Calculated properties

OsPb2O6 (P21/c) by r2SCAN meta-GGA => energy above hull 9 meV/atom, cohesive energy 4.55 eV/atom, states at Fermi level 0.008 per eV per atom, unenhanced Sommerfeld coefficient 0.162 mJ/(mol K²), density 8.30 g/cm³, formation energy with spin-orbit coupling -1.055 eV/atom
Pt2PdCoLa6 (R3) by r2SCAN meta-GGA => energy above hull 108 meV/atom, cohesive energy 5.01 eV/atom, states at Fermi level 0.72 per eV per atom, unenhanced Sommerfeld coefficient 16.9 mJ/(mol K²), density 7.74 g/cm³, formation energy with spin-orbit coupling -0.614 eV/atom
silver subfluoride (Ag2F) (P-3m1) by r2SCAN meta-GGA => energy above hull 0.0 meV/atom, cohesive energy 3.05 eV/atom, states at Fermi level 0.11 per eV per atom, unenhanced Sommerfeld coefficient 0.78 mJ/(mol K²), density 8.77 g/cm³; vs measured: Sommerfeld coefficient 0.621 mJ/(mol K²), density 8.6 g/cm³ (298 K)
Ca2MgAl (Fm-3m) by r2SCAN meta-GGA => energy above hull 35 meV/atom, cohesive energy 2.53 eV/atom, states at Fermi level 0.48 per eV per atom, unenhanced Sommerfeld coefficient 4.48 mJ/(mol K²), density 1.96 g/cm³
Mg10CaLi2 (Fmmm) by r2SCAN meta-GGA => energy above hull 27 meV/atom, cohesive energy 1.75 eV/atom, states at Fermi level 0.58 per eV per atom, unenhanced Sommerfeld coefficient 17.9 mJ/(mol K²), density 1.61 g/cm³
InIrMg2 (I-4m2) by r2SCAN meta-GGA => energy above hull 63 meV/atom, cohesive energy 3.55 eV/atom, states at Fermi level 0.34 per eV per atom, unenhanced Sommerfeld coefficient 3.16 mJ/(mol K²), density 8.51 g/cm³, formation energy with spin-orbit coupling -0.306 eV/atom
ScEuGe (I4/mmm) by r2SCAN meta-GGA => energy above hull 16 meV/atom, cohesive energy 4.11 eV/atom, states at Fermi level 0.34 per eV per atom, unenhanced Sommerfeld coefficient 2.40 mJ/(mol K²), density 5.82 g/cm³
Fe5WV6 (Immm) by r2SCAN meta-GGA => energy above hull 63 meV/atom, cohesive energy 4.99 eV/atom, states at Fermi level 0.75 per eV per atom, unenhanced Sommerfeld coefficient 21.2 mJ/(mol K²), density 8.18 g/cm³, formation energy with spin-orbit coupling -0.040 eV/atom
AgTe2Se (R3m) by r2SCAN+rVV10 => energy above hull 98 meV/atom, cohesive energy 2.68 eV/atom, states at Fermi level 0.66 per eV per atom, unenhanced Sommerfeld coefficient 6.20 mJ/(mol K²), density 7.21 g/cm³, formation energy with spin-orbit coupling 0.041 eV/atom
In5Rh6Hf (Cmmm) by r2SCAN meta-GGA => energy above hull 0.0 meV/atom, cohesive energy 4.89 eV/atom, states at Fermi level 0.30 per eV per atom, unenhanced Sommerfeld coefficient 8.4 mJ/(mol K²), density 11.47 g/cm³, formation energy with spin-orbit coupling -0.645 eV/atom
V6MgGe6 (P6/mmm) by r2SCAN meta-GGA => energy above hull 72 meV/atom, cohesive energy 4.36 eV/atom, states at Fermi level 0.41 per eV per atom, unenhanced Sommerfeld coefficient 12.7 mJ/(mol K²), density 6.44 g/cm³
Ag2GeTe3 (Imm2) by r2SCAN+rVV10 => energy above hull 21 meV/atom, cohesive energy 3.03 eV/atom, states at Fermi level 0.17 per eV per atom, unenhanced Sommerfeld coefficient 2.40 mJ/(mol K²), density 6.03 g/cm³, formation energy with spin-orbit coupling -0.042 eV/atom